Computed values

crystal, symmetry, system, experiment, method, result
SrS2 (strontium disulfide), #127, -, -, "r²SCAN, quasi-harmonic to first order, at constant pressure", r2SCAN isobaric heat capacity at 300 K 70.5 J/(mol K)
B1 yttrium monosulfide (YS), -, -, -, DFT-PBEsol, orientation-averaged linear thermal expansion coefficient αL(300 K) 11.07 ×10⁻⁶ K⁻¹; Grüneisen parameter at 300 K 1.842; molar heat capacity at constant pressure and 300 K 46.94 J/(mol K); absolute entropy at 298.15 K 59.20 J/(mol K)
BaCuVSe4, #82, element: Ba, -, "a learned potential, harmonic, on a structure that the potential relaxed and DFT didn't", "upper-to-lower edge frequency ratio of the lowest phonon band gap (machine-learning potential, 1 if no gap) 1.17; zero-point energy from a machine-learned potential 28.2 meV per atom; vibrational contribution to the entropy at T = 298 K (ML potential) 280.0 J/(mol K); barium phonon band centre from a machine-learned interatomic potential 53 cm^-1; single-axis rms vibrational amplitude of barium at 298 K with a machine learning interatomic potential 0.190 Å"
KLuO2, #194, element: Lu, -, "PBEsol, harmonic", upper bound over lower bound of the lowest phononic bandgap from DFT-PBEsol (taken as 1 without a gap) 1.03; ZPE (PBEsol) 47.9 meV per atom; PBEsol vibrational entropy S_vib at 298 K 101.2 J/(mol K); vibrational heat capacity at 298 K from PBEsol harmonic phonon calculations 86.0 J/(mol K); average Lu vibrational frequency (PBEsol) 135 cm^-1; PBEsol rms displacement of Lu along one axis at 298 K 0.065 Å
Na2LiY3S6, #12, -, -, DFT-PBEsol, orientation-averaged linear thermal expansion coefficient αL(300 K) 21.36 ×10⁻⁶ K⁻¹; Grüneisen parameter at 300 K 1.695; molar heat capacity at constant pressure and 300 K 286.9 J/(mol K); absolute entropy at 298.15 K 363.0 J/(mol K)
WCu, #129, -, -, DFT-PBEsol, lowest q = 0 optical phonon frequency ν_opt (minus sign if imaginary) 84.06 cm^-1; orientation-averaged linear thermal expansion coefficient αL(300 K) 8.351 ×10⁻⁶ K⁻¹; α⊥c(300 K) 4.599 ×10⁻⁶ K⁻¹; linear thermal expansion coefficient parallel to the c axis at 300 K 15.86 ×10⁻⁶ K⁻¹; Grüneisen parameter at 300 K 1.960; molar heat capacity at constant pressure and 300 K 49.12 J/(mol K)
AcP, Fm-3m, -, -, "PBEsol, harmonic, at constant volume", vibrational heat capacity at 298 K from PBEsol harmonic phonon calculations 47.6 J/(mol K)
InI (indium(I) iodide), #63, at 4 gigapascals, "InI (Cmcm) at ambient pressure: linear thermal expansion coefficient 66 10⁻⁶/K (along c, 298 to 498 K, X-ray diffraction), heat capacity 52.7 J/(mol K) (single crystal, 300 K), standard entropy 130 J/(mol K) (298 K)", DFT-PBEsol, lowest q = 0 optical phonon frequency ν_opt (minus sign if imaginary) 29.69 cm^-1; orientation-averaged linear thermal expansion coefficient αL(300 K) 19.08 ×10⁻⁶ K⁻¹; Grüneisen parameter at 300 K 1.779; molar heat capacity at constant pressure and 300 K 50.78 J/(mol K); absolute entropy at 298.15 K 104.72 J/(mol K)